Calculated properties

Crystal & Space group & System & measured & Theory & Result \\
\hline
PbCdSeTe & R3m & - & - & PET-OMAD-S (machine-learned potential) & lowest optical phonon at the zone centre (negative if imaginary) 63.26 cm⁻¹; mean linear thermal expansion coefficient at 300 K 32.53 10⁻⁶/K; mean Grüneisen parameter at 300 K 3.327; heat capacity at constant pressure at 300 K 107.88 J/(mol K); entropy at 298.15 K 201.20 J/(mol K) \\
Au₃In & Pm-3m & - & - & DFT-PBEsol & lowest optical phonon at the zone centre (negative if imaginary) 54.86 cm⁻¹; mean linear thermal expansion coefficient at 300 K 22.83 10⁻⁶/K; mean Grüneisen parameter at 300 K 4.229; heat capacity at constant pressure at 300 K 107.84 J/(mol K); entropy at 298.15 K 210.20 J/(mol K) \\
TaNi₂Si₂ & I4/mmm & - & - & DFT-r2SCAN & lowest optical phonon at the zone centre (negative if imaginary) 134.1 cm⁻¹; mean linear thermal expansion coefficient at 300 K 8.349 10⁻⁶/K; mean Grüneisen parameter at 300 K 1.923; heat capacity at constant pressure at 300 K 110.25 J/(mol K); entropy at 298.15 K 129.85 J/(mol K) \\
α-quartz SiO₂ & - & at 1.5 GPa & SiO2 (alpha, P3121) at ambient pressure: heat capacity 44.43 J/(mol K) (298 K); SiO2 (low quartz, P3121) at ambient pressure: linear thermal expansion coefficient 14 10⁻⁶/K (along c, 273 to 833 K); SiO2 (quartz, P3121): Grüneisen parameter 0.653 (from expansion, bulk sound velocity and Cp at atmospheric pressure); SiO2 (quartz, P3121) at ambient pressure: linear thermal expansion coefficient 14 10⁻⁶/K (quartz sand), linear thermal expansion coefficient 14.6 10⁻⁶/K (in the basal plane, 273 to 373 K) & DFT-r2SCAN & lowest optical phonon at the zone centre (negative if imaginary) 138.0 cm⁻¹; mean linear thermal expansion coefficient at 300 K 8.467 10⁻⁶/K; thermal expansion coefficient across the c axis at 300 K 9.850 10⁻⁶/K; thermal expansion coefficient along the c axis at 300 K 5.701 10⁻⁶/K; mean Grüneisen parameter at 300 K 0.589; heat capacity at constant pressure at 300 K 43.95 J/(mol K) \\
WMo₂ & Fmmm & - & - & DFT-PBEsol & lowest optical phonon at the zone centre (negative if imaginary) 132.9 cm⁻¹; mean linear thermal expansion coefficient at 300 K 4.834 10⁻⁶/K; mean Grüneisen parameter at 300 K 1.682; heat capacity at constant pressure at 300 K 71.61 J/(mol K); entropy at 298.15 K 89.73 J/(mol K) \\
Al₂Te₃ & Imm2 & - & Al2Te3 (phase not stated): heat capacity 121.2 J/(mol K) (298 K) & DFT-PBEsol & lowest optical phonon at the zone centre (negative if imaginary) 33.34 cm⁻¹; mean linear thermal expansion coefficient at 300 K 9.524 10⁻⁶/K; mean Grüneisen parameter at 300 K 0.607; heat capacity at constant pressure at 300 K 116.55 J/(mol K); entropy at 298.15 K 193.25 J/(mol K) \\
RhAs₂ & P2₁/c & - & - & PET-OMAD-S (machine-learned potential) & lowest optical phonon at the zone centre (negative if imaginary) 90.17 cm⁻¹; mean linear thermal expansion coefficient at 300 K 7.946 10⁻⁶/K; mean Grüneisen parameter at 300 K 1.442; heat capacity at constant pressure at 300 K 69.90 J/(mol K); entropy at 298.15 K 86.31 J/(mol K) \\
antiperovskite Sc₃AlN & - & - & - & PET-OMAD-S (machine-learned potential) & lowest optical phonon at the zone centre (negative if imaginary) 217.8 cm⁻¹; mean linear thermal expansion coefficient at 300 K 8.921 10⁻⁶/K; mean Grüneisen parameter at 300 K 1.369; heat capacity at constant pressure at 300 K 107.60 J/(mol K); entropy at 298.15 K 111.15 J/(mol K) \\
Ba2CuO3 & Immm & - & - & DFT-PBEsol & lowest optical phonon at the zone centre (negative if imaginary) 88.08 cm⁻¹; mean linear thermal expansion coefficient at 300 K 15.44 10⁻⁶/K; mean Grüneisen parameter at 300 K 1.926; heat capacity at constant pressure at 300 K 137.58 J/(mol K); entropy at 298.15 K 176.28 J/(mol K) \\
Cu₂AlBSe₄ & I-4 & - & - & DFT-r2SCAN & lowest optical phonon at the zone centre (negative if imaginary) 71.37 cm⁻¹; mean linear thermal expansion coefficient at 300 K 8.874 10⁻⁶/K; mean Grüneisen parameter at 300 K 1.167; heat capacity at constant pressure at 300 K 178.40 J/(mol K); entropy at 298.15 K 239.76 J/(mol K) \\
ordered In₀.₄Ga₀.₂Al₀.₄As & I-4m2 & - & - & DFT-r2SCAN & lowest optical phonon at the zone centre (negative if imaginary) 49.49 cm⁻¹; mean linear thermal expansion coefficient at 300 K 4.657 10⁻⁶/K; mean Grüneisen parameter at 300 K 0.618; heat capacity at constant pressure at 300 K 46.04 J/(mol K); entropy at 298.15 K 66.18 J/(mol K) \\
ScAgS2 & P-421m & - & - & DFT-PBEsol & lowest optical phonon at the zone centre (negative if imaginary) 52.95 cm⁻¹; mean linear thermal expansion coefficient at 300 K 14.01 10⁻⁶/K; thermal expansion coefficient across the c axis at 300 K 26.30 10⁻⁶/K; thermal expansion coefficient along the c axis at 300 K -10.59 10⁻⁶/K; mean Grüneisen parameter at 300 K 1.633; heat capacity at constant pressure at 300 K 94.20 J/(mol K) \\
Sr₃AlO & Pm-3m & - & - & DFT-r2SCAN & lowest optical phonon at the zone centre (negative if imaginary) 83.36 cm⁻¹; mean linear thermal expansion coefficient at 300 K 15.63 10⁻⁶/K; mean Grüneisen parameter at 300 K 1.401; heat capacity at constant pressure at 300 K 123.50 J/(mol K); entropy at 298.15 K 190.40 J/(mol K) \\
Al3P2As & Pmn21 & - & - & PET-OMAD-S (machine-learned potential) & lowest optical phonon at the zone centre (negative if imaginary) 74.73 cm⁻¹; mean linear thermal expansion coefficient at 300 K 2.718 10⁻⁶/K; mean Grüneisen parameter at 300 K 0.382; heat capacity at constant pressure at 300 K 127.38 J/(mol K); entropy at 298.15 K 144.96 J/(mol K) \\
Hf₃C₂N & I4/mmm & - & - & PET-OMAD-S (machine-learned potential) & lowest optical phonon at the zone centre (negative if imaginary) 126.3 cm⁻¹; mean linear thermal expansion coefficient at 300 K 6.105 10⁻⁶/K; mean Grüneisen parameter at 300 K 1.662; heat capacity at constant pressure at 300 K 115.98 J/(mol K); entropy at 298.15 K 127.08 J/(mol K) \\
CdMg2S3 & I-4m2 & - & - & DFT-PBEsol & lowest optical phonon at the zone centre (negative if imaginary) 67.51 cm⁻¹; mean linear thermal expansion coefficient at 300 K 4.311 10⁻⁶/K; mean Grüneisen parameter at 300 K 0.480; heat capacity at constant pressure at 300 K 134.22 J/(mol K); entropy at 298.15 K 175.92 J/(mol K) \\
W₂IrNi & P4/mmm & - & - & PET-OMAD-S (machine-learned potential) & lowest optical phonon at the zone centre (negative if imaginary) 112.0 cm⁻¹; mean linear thermal expansion coefficient at 300 K 7.059 10⁻⁶/K; mean Grüneisen parameter at 300 K 2.187; heat capacity at constant pressure at 300 K 96.80 J/(mol K); entropy at 298.15 K 140.56 J/(mol K) \\
SrPbSn2O6 & Imm2 & - & - & DFT-PBEsol & lowest optical phonon at the zone centre (negative if imaginary) 50.28 cm⁻¹; mean electronic relative permittivity 5.327; mean linear thermal expansion coefficient at 300 K 8.728 10⁻⁶/K; mean Grüneisen parameter at 300 K 1.549; heat capacity at constant pressure at 300 K 210.1 J/(mol K); entropy at 298.15 K 257.7 J/(mol K) \\
L21 HfNi₂Ga & - & - & - & DFT-PBEsol & lowest optical phonon at the zone centre (negative if imaginary) 118.8 cm⁻¹; mean linear thermal expansion coefficient at 300 K 11.89 10⁻⁶/K; mean Grüneisen parameter at 300 K 2.136; heat capacity at constant pressure at 300 K 99.48 J/(mol K); entropy at 298.15 K 146.76 J/(mol K) \\
cubic BaSi₂ & - & - & BaSi2 (Pnma): linear thermal expansion coefficient 8.2 10⁻⁶/K (293 to 923 K) & DFT-r2SCAN & lowest optical phonon at the zone centre (negative if imaginary) 58.54 cm⁻¹; mean linear thermal expansion coefficient at 300 K 11.36 10⁻⁶/K; mean Grüneisen parameter at 300 K 1.313; heat capacity at constant pressure at 300 K 69.54 J/(mol K); entropy at 298.15 K 96.06 J/(mol K) \\
V3Cr & Fm-3m & - & - & DFT-PBEsol & lowest optical phonon at the zone centre (negative if imaginary) 250.4 cm⁻¹; mean linear thermal expansion coefficient at 300 K 7.572 10⁻⁶/K; mean Grüneisen parameter at 300 K 1.565; heat capacity at constant pressure at 300 K 95.36 J/(mol K); entropy at 298.15 K 106.48 J/(mol K) \\
ordered GaP₀.₂₅As₀.₇₅ & Pm & - & - & PET-OMAD-S (machine-learned potential) & lowest optical phonon at the zone centre (negative if imaginary) 51.87 cm⁻¹; mean linear thermal expansion coefficient at 300 K 6.234 10⁻⁶/K; mean Grüneisen parameter at 300 K 0.722; heat capacity at constant pressure at 300 K 46.24 J/(mol K); entropy at 298.15 K 63.74 J/(mol K) \\
Ag₂Te & P2₁2₁2₁ & - & Ag2Te (P21/c): heat capacity 88.7 J/(mol K) (298 K), standard entropy 154.8 J/(mol K) (298 K) & DFT-r2SCAN & lowest optical phonon at the zone centre (negative if imaginary) 26.25 cm⁻¹; mean linear thermal expansion coefficient at 300 K 21.01 10⁻⁶/K; mean Grüneisen parameter at 300 K 1.987; heat capacity at constant pressure at 300 K 76.32 J/(mol K); entropy at 298.15 K 150.72 J/(mol K) \\
monoclinic HfO₂ & - & at 6 GPa & HfO2 (P21/c) at ambient pressure: heat capacity 60.3 J/(mol K) (298.15 K, evaluated compilation); HfO2 (monoclinic, P21/c) at ambient pressure: linear thermal expansion coefficient 6.4 10⁻⁶/K (ceramic, mean up to the stated temperature), standard entropy 59 J/(mol K) & DFT-r2SCAN & lowest optical phonon at the zone centre (negative if imaginary) 140.1 cm⁻¹; mean linear thermal expansion coefficient at 300 K 4.924 10⁻⁶/K; mean Grüneisen parameter at 300 K 0.952; heat capacity at constant pressure at 300 K 55.29 J/(mol K); entropy at 298.15 K 52.32 J/(mol K) \\
Ge3Sn & R3m & - & - & PET-OMAD-S (machine-learned potential) & lowest optical phonon at the zone centre (negative if imaginary) 43.10 cm⁻¹; mean linear thermal expansion coefficient at 300 K 6.544 10⁻⁶/K; thermal expansion coefficient across the c axis at 300 K 4.956 10⁻⁶/K; thermal expansion coefficient along the c axis at 300 K 9.720 10⁻⁶/K; mean Grüneisen parameter at 300 K 0.702; heat capacity at constant pressure at 300 K 94.56 J/(mol K) \\
AlGa₅N₆ & R3 & - & - & PET-OMAD-S (machine-learned potential) & lowest optical phonon at the zone centre (negative if imaginary) 139.0 cm⁻¹; mean linear thermal expansion coefficient at 300 K 3.931 10⁻⁶/K; mean Grüneisen parameter at 300 K 0.839; heat capacity at constant pressure at 300 K 210.8 J/(mol K); entropy at 298.15 K 188.3 J/(mol K) \\
chalcopyrite CuGaSe2 & I-42d & at 0.5 GPa & CuGaSe2 (chalcopyrite, I-42d) at ambient pressure: linear thermal expansion coefficient 13 10⁻⁶/K (along a) & DFT-r2SCAN & lowest optical phonon at the zone centre (negative if imaginary) 62.84 cm⁻¹; mean linear thermal expansion coefficient at 300 K 8.412 10⁻⁶/K; mean Grüneisen parameter at 300 K 0.994; heat capacity at constant pressure at 300 K 95.08 J/(mol K); entropy at 298.15 K 143.76 J/(mol K) \\
ScPdAs & F-43m & - & - & DFT-r2SCAN & lowest optical phonon at the zone centre (negative if imaginary) 175.8 cm⁻¹; mean linear thermal expansion coefficient at 300 K 10.00 10⁻⁶/K; mean Grüneisen parameter at 300 K 1.726; heat capacity at constant pressure at 300 K 71.43 J/(mol K); entropy at 298.15 K 97.50 J/(mol K) \\
MgSO₄ & Pmn2₁ & - & MgSO4 (Cmcm): linear thermal expansion coefficient 12.5 10⁻⁶/K (300 K, neutron powder diffraction); MgSO4 (Pnma): standard entropy 91.62 J/(mol K) (298.15 K, critical compilation of calorimetric data); MgSO4 (phase not stated): heat capacity 23.06 cal/(mol K) (298 K) & DFT-PBEsol & lowest optical phonon at the zone centre (negative if imaginary) 160.8 cm⁻¹; mean linear thermal expansion coefficient at 300 K 11.44 10⁻⁶/K; mean Grüneisen parameter at 300 K 1.075; heat capacity at constant pressure at 300 K 97.98 J/(mol K); entropy at 298.15 K 91.26 J/(mol K) \\
YNi₂Si₂ & I4/mmm & - & - & DFT-PBEsol & lowest optical phonon at the zone centre (negative if imaginary) 139.0 cm⁻¹; mean linear thermal expansion coefficient at 300 K 9.653 10⁻⁶/K; mean Grüneisen parameter at 300 K 1.670; heat capacity at constant pressure at 300 K 114.40 J/(mol K); entropy at 298.15 K 133.05 J/(mol K) \\
ordered Mg₀.₅Hg₀.₅SnSe₂ & P2/m & - & - & DFT-PBEsol & lowest optical phonon at the zone centre (negative if imaginary) 40.81 cm⁻¹; mean linear thermal expansion coefficient at 300 K 21.18 10⁻⁶/K; mean Grüneisen parameter at 300 K 2.279; heat capacity at constant pressure at 300 K 102.32 J/(mol K); entropy at 298.15 K 183.24 J/(mol K) \\
ordered In₀.₅Al₀.₅P₀.₂₅Sb₀.₇₅ & P-4m2 & - & - & DFT-PBEsol & lowest optical phonon at the zone centre (negative if imaginary) 40.94 cm⁻¹; mean linear thermal expansion coefficient at 300 K 4.655 10⁻⁶/K; mean Grüneisen parameter at 300 K 0.570; heat capacity at constant pressure at 300 K 46.42 J/(mol K); entropy at 298.15 K 71.86 J/(mol K) \\